First-principles data

crystal; symmetry; measured; theory; remark; result
CdAlSbS; R3m; -; HSE06 hybrid DFT; -; "electronic dielectric constant 7.30; index of refraction 2.70; linear birefringence 0.058; sub-bandgap reflectance 0.211; high-frequency polarizability α_∞ 17.5 Å³ per formula unit"
F5FeMn; C2/c; -; HSE06, on the structure from r2SCAN+U; -; electronic dielectric constant 2.56
Al2Be3O18Si6; P6/mcc; refractive index 1.59 (beryl, single crystal, at 589 nm, red gem), size of the birefringence 0.003 (at 589 nm, optically negative, refractometer); HSE06 hybrid DFT; -; "electronic dielectric constant 2.39; index of refraction 1.55; linear birefringence 0.003; sub-bandgap reflectance 0.046; high-frequency polarizability α_∞ 25.6 Å³ per formula unit"
γ-AlBaF5; P2_1; -; r2SCAN meta-GGA; -; "electronic dielectric constant 2.21; ε_ionic 8.42; index of refraction 1.49; linear birefringence 0.009; sub-bandgap reflectance 0.038; high-frequency polarizability α_∞ 6.45 Å³ per formula unit"
K2Hf2O5; Pnna; -; HSE06 hybrid DFT; -; "electronic dielectric constant 3.29; index of refraction 1.81; linear birefringence 0.081; sub-bandgap reflectance 0.084; high-frequency polarizability α_∞ 14.0 Å³ per formula unit"
BCrF5; C2/c; -; r2SCAN+U and HSE06; -; "electronic dielectric constant 1.87; ε_ionic 1.83; index of refraction 1.37; linear birefringence 0.044; sub-bandgap reflectance 0.024; high-frequency polarizability α_∞ 5.17 Å³ per formula unit"
BiCaMg2P; P3m1; -; HSE06 hybrid DFT; -; "electronic dielectric constant 8.83; index of refraction 2.97; linear birefringence 0.043; sub-bandgap reflectance 0.247; high-frequency polarizability α_∞ 21.9 Å³ per formula unit"
IO6PbRb; P6_322; -; HSE06 hybrid DFT; -; "electronic dielectric constant 3.06; index of refraction 1.75; linear birefringence 0.319; sub-bandgap reflectance 0.074; high-frequency polarizability α_∞ 15.7 Å³ per formula unit"
Cr4FeMgO8; Cm; -; HSE06 hybrid DFT; -; "electronic dielectric constant 4.41; index of refraction 2.10; linear birefringence 0.075; sub-bandgap reflectance 0.126; high-frequency polarizability α_∞ 18.6 Å³ per formula unit"
CaFeO7P2; P-1; -; r2SCAN+U and HSE06; -; "electronic dielectric constant 2.84; ε_ionic 6.50; index of refraction 1.69; linear birefringence 0.026; sub-bandgap reflectance 0.065; high-frequency polarizability α_∞ 11.5 Å³ per formula unit"
SrLa2Ta2N6; I4/mmm; -; r2SCAN meta-GGA; -; "electronic dielectric constant 9.14; ε_ionic 55.1; index of refraction 3.02; linear birefringence 0.527; sub-bandgap reflectance 0.253; high-frequency polarizability α_∞ 29.6 Å³ per formula unit"
AsGa3S3; Cm; -; HSE06 hybrid DFT; -; "electronic dielectric constant 6.25; index of refraction 2.50; linear birefringence 0.094; sub-bandgap reflectance 0.184; high-frequency polarizability α_∞ 24.0 Å³ per formula unit"
AsSbSr2Zn; Cmc2_1; -; r2SCAN and r2SCAN+rVV10; -; "electronic dielectric constant 9.07; ε_ionic 7.12; index of refraction 3.01; linear birefringence 0.314; sub-bandgap reflectance 0.251; high-frequency polarizability α_∞ 25.8 Å³ per formula unit"
Hf2MgO5; Cmcm; -; HSE06 hybrid DFT; -; "electronic dielectric constant 3.39; index of refraction 1.84; linear birefringence 0.058; sub-bandgap reflectance 0.088; high-frequency polarizability α_∞ 11.2 Å³ per formula unit"
BaO8SnV2; C2/m; -; r2SCAN meta-GGA; -; "electronic dielectric constant 3.43; ε_ionic 7.77; index of refraction 1.85; linear birefringence 0.072; sub-bandgap reflectance 0.089; high-frequency polarizability α_∞ 20.3 Å³ per formula unit"
Cu3NaTe2; R-3m; -; r2SCAN meta-GGA; -; "electronic dielectric constant 10.1; ε_ionic 11.6; index of refraction 3.17; linear birefringence 0.586; sub-bandgap reflectance 0.271; high-frequency polarizability α_∞ 22.2 Å³ per formula unit"
Ag2HgI2S; Cmc2_1; -; r2SCAN and r2SCAN+rVV10; -; "electronic dielectric constant 5.51; ε_ionic 3.38; index of refraction 2.35; linear birefringence 0.157; sub-bandgap reflectance 0.162; high-frequency polarizability α_∞ 26.3 Å³ per formula unit"
Ba2CaO6W; I4/m; -; HSE06 hybrid DFT; -; "electronic dielectric constant 3.97; index of refraction 1.99; linear birefringence 0.008; sub-bandgap reflectance 0.110; high-frequency polarizability α_∞ 17.6 Å³ per formula unit"
fluorite-type BaCl2; -; BaCl2 (α, Pnma): refractive index 1.73 (at 589 nm); r2SCAN and r2SCAN+rVV10; -; "electronic dielectric constant 2.80; ε_ionic 3.97; index of refraction 1.67; linear birefringence 0.000; sub-bandgap reflectance 0.064; high-frequency polarizability α_∞ 8.68 Å³ per formula unit"
β-B2CaH8; P4_2/m; -; r2SCAN meta-GGA; -; "electronic dielectric constant 2.78; ε_ionic 6.02; index of refraction 1.67; linear birefringence 0.032; sub-bandgap reflectance 0.062; high-frequency polarizability α_∞ 8.68 Å³ per formula unit"
F6TiTl3; Immm; -; r2SCAN+U and HSE06; has imaginary modes; "electronic dielectric constant 2.92; index of refraction 1.71; linear birefringence 0.066; sub-bandgap reflectance 0.068; high-frequency polarizability α_∞ 18.3 Å³ per formula unit; ω_LO,max 559 cm⁻¹"
Ag2CdGeS4; Pna21; -; HSE06 hybrid DFT; -; "electronic dielectric constant 5.70; index of refraction 2.39; linear birefringence 0.046; sub-bandgap reflectance 0.168; high-frequency polarizability α_∞ 26.9 Å³ per formula unit"
O6VY3; R-3; -; r2SCAN+U and HSE06; -; "electronic dielectric constant 3.81; ε_ionic 8.51; index of refraction 1.95; linear birefringence 0.033; sub-bandgap reflectance 0.104; high-frequency polarizability α_∞ 15.7 Å³ per formula unit"
HfO3Sn; R-3; -; HSE06 hybrid DFT; -; "electronic dielectric constant 4.21; index of refraction 2.05; linear birefringence 0.135; sub-bandgap reflectance 0.119; high-frequency polarizability α_∞ 10.5 Å³ per formula unit"